First-principles data

According to r2SCAN meta-GGA, W3GaAl3Ge2 [C2] has a volume of 15.0 Å³ per atom.
At the TM level, AlZr [P-3m1] shows a volume of 20.0 Å³ per atom.
At the rev-vdW-DF2 level, Zn2MoO4(SeO3) [P21] shows a volume of 14.1 Å³ per atom. When Zn2MoO4(SeO3) (P21) is measured, the volume is 13.87 Å³/atom (293 K, diffraction).
According to DFT (PBEsol), NbVO4 [Pmn21] has a volume of 11.8 Å³ per atom.
According to BLYP, Na2Au2SeS5 [C2] has a volume of 26.9 Å³ per atom.
At the r2SCAN meta-GGA level, Y11Mg9Pd4 [Cmmm] shows a volume of 25.4 Å³ per atom.
According to r2SCAN meta-GGA, MgB2GeO6 [R-3] has a volume of 8.7 Å³ per atom.
At the DFT (PBEsol) level, Mg3Cu3Ge [R-3m] shows a volume of 16.3 Å³ per atom.
According to r²SCAN+rVV10, ramanite-(Rb) (RbB5O6(OH)4·2H2O) has a volume of 10.7 Å³ per atom.
At the HSE06 hybrid DFT level, HfTiSn2O6 [R3] shows a volume of 18.4 Å³ per atom.
According to r2SCAN meta-GGA, ordered In2.5Ga0.5F4 [I-4] has a volume of 19.9 Å³ per atom.
At the DFT (PBEsol) level, Y3LuTe2SeS [Pm] shows a volume of 24.4 Å³ per atom.
At the SCAN+rVV10 level, Ga2AlIn2Sb5 [R3m] shows a volume of 30.9 Å³ per atom.
At the PET-MAD-S 1.6 (machine-learned potential) level, rock salt ZrN (-1.6% isotropic strain within the (110) plane) shows a volume of 11.9 Å³ per atom. Measurements on unstrained ZrN (Fm-3m) find a volume of 11.99 Å³/atom (diffraction).
According to HISS, InGa3P3Sb [R3m] has a volume of 23.3 Å³ per atom.
According to r²SCAN+rVV10, La3ZnGaSe7 [P63] has a volume of 25.9 Å³ per atom.
According to r2SCAN meta-GGA, Tl2Sn(PO4)2 [P-3] has a volume of 16.0 Å³ per atom.
According to r²SCAN+rVV10, FeSbSe [P21/c] has a volume of 17.8 Å³ per atom.
According to HSE06 hybrid DFT, Pd5In [P2/m] has a volume of 15.6 Å³ per atom.
According to DFT-LDA, Ta5V [P4/mmm] (+3% strain applied along the [110] axis) has a volume of 16.7 Å³ per atom.
At the r2SCAN meta-GGA level, Fe2MnAl [I4/mmm] shows a volume of 12.7 Å³ per atom.
At the optB86b-vdW level, 1T-ZrS2 [P-3m1] shows a volume of 22.5 Å³ per atom.
According to r²SCAN+rVV10, matlockite-type BaHBr has a volume of 24.9 Å³ per atom. Experiment gives it a volume of 25.30 Å³/atom (diffraction).
According to PET-OMat-S+D3(BJ) (machine-learned potential), Ba2LaRuO6 [R-3] (-1% uniaxial strain along [0001]) (remark: not the ground state) has a volume of 15.7 Å³ per atom. In the lab, unstrained Ba2LaRuO6 (P-1) shows a volume of 15.59 Å³/atom (diffraction).